[r2SCAN+rVV10] rubidium tetrafluoroborate (RbBF4) (Cmcm, #63): volume = 17 Å³/atom; vs lab value: RbBF4 (Pnma): volume = 15.61 Å³/atom (diffraction)
[SevenNet-l3i5+D3(BJ) (machine-learned potential)] zincblende boron phosphide (F-43m, #216), uniaxial [111] strain of +2%: volume = 11 Å³/atom; vs lab value: unstrained BP (F-43m): volume = 11.68 Å³/atom (diffraction)
[DFT (PBEsol)] ScYInGaN4 (R-3m, #166), 2:2 superlattice: volume = 12 Å³/atom
[r2SCAN+U] CsWCl5 (P4/m, #83): volume = 33 Å³/atom
[DFT (r2SCAN)] La2AuIn (P4/mmm, #123): volume = 29 Å³/atom
[Stillinger-Weber (force field)] CdZnS2 (P-4m2): volume = 22 Å³/atom
[DFT (r2SCAN)] La2Au6Si3 (P-62m, #189): volume = 21 Å³/atom
[DFT (r2SCAN)] Na3Fe2(PO4)3 (C2/c, #15): volume = 12 Å³/atom; vs lab value: volume = 11.75 Å³/atom (diffraction)
[GFN1-xTB (tight binding)] In2PAs (R-3m, #166): volume = 20 Å³/atom
[DFT (PBE)] hcp silver: volume = 18 Å³/atom; vs lab value: volume = 17.81 Å³/atom (diffraction)
[DFT (r2SCAN)] Cu2BeSiSe4 (Pmn21, #31): volume = 20 Å³/atom
[DFT (PBE)] Pd5Pt4Pb (Cmmm): volume = 16 Å³/atom
[DFT (r2SCAN)] HfIrSn (P-62m, #189): volume = 19 Å³/atom
[rev-vdW-DF2] TiPdSi (F-43m): volume = 17 Å³/atom
[DFT (PBE)] YPd3Pt2 (P6/mmm): volume = 18 Å³/atom
[DFT (r2SCAN)] Rh8IrAg3Zn12 (Cmmm, #65): volume = 14 Å³/atom
[DFT (r2SCAN)] Na3CuSn2S6 (P63, #173): volume = 21 Å³/atom
[Stillinger-Weber (force field)] Cd2SeTe (R3m, #160): volume = 31 Å³/atom
[DFT (PBE)] zincblende indium phosphide (F-43m, #216): volume = 26 Å³/atom; vs lab value: volume = 25.03 Å³/atom (diffraction)
[r2SCAN+U] MnTeO2F4 (P-1, #2): volume = 14 Å³/atom
[r2SCAN+D4] N2TeS3 (Pnma, #62): volume = 23 Å³/atom
[r2SCAN+rVV10] BaScHO2 (P4/mmm): volume = 14 Å³/atom
[DFT (PBE)] α-Ti (P63/mmc): volume = 17 Å³/atom; vs lab value: volume = 17.64 Å³/atom (diffraction)
[DFT (r2SCAN)] Ir2Zn2In (I4/mmm, #139): volume = 15 Å³/atom
[SevenNet-l3i5 (machine-learned potential)] HfZrCN (P3m1, #156): volume = 13 Å³/atom
[DFT (PBE)] B2 ScAg: volume = 20 Å³/atom; vs lab value: volume = 19.86 Å³/atom (diffraction)
[r2SCAN+rVV10] BiMnTe2I (P3m1): volume = 33 Å³/atom
[DFT (r2SCAN)] Pa3Co2 (R-3, #148): volume = 19 Å³/atom
[DFT (LDA)] ZrNi2Si2 (Fmmm, #69): volume = 13 Å³/atom; vs lab value: ZrNi2Si2 (I4/mmm): volume = 13.61 Å³/atom (diffraction)
[optB88-vdW] LuHgSn (F-43m, #216): volume = 27 Å³/atom
[PET-OMat-S (machine-learned potential)] Mo3Rh (P-6m2, #187): volume = 15 Å³/atom
[PET-OMAD-S (machine-learned potential)] K2BrF (P4/mmm, #123): volume = 29 Å³/atom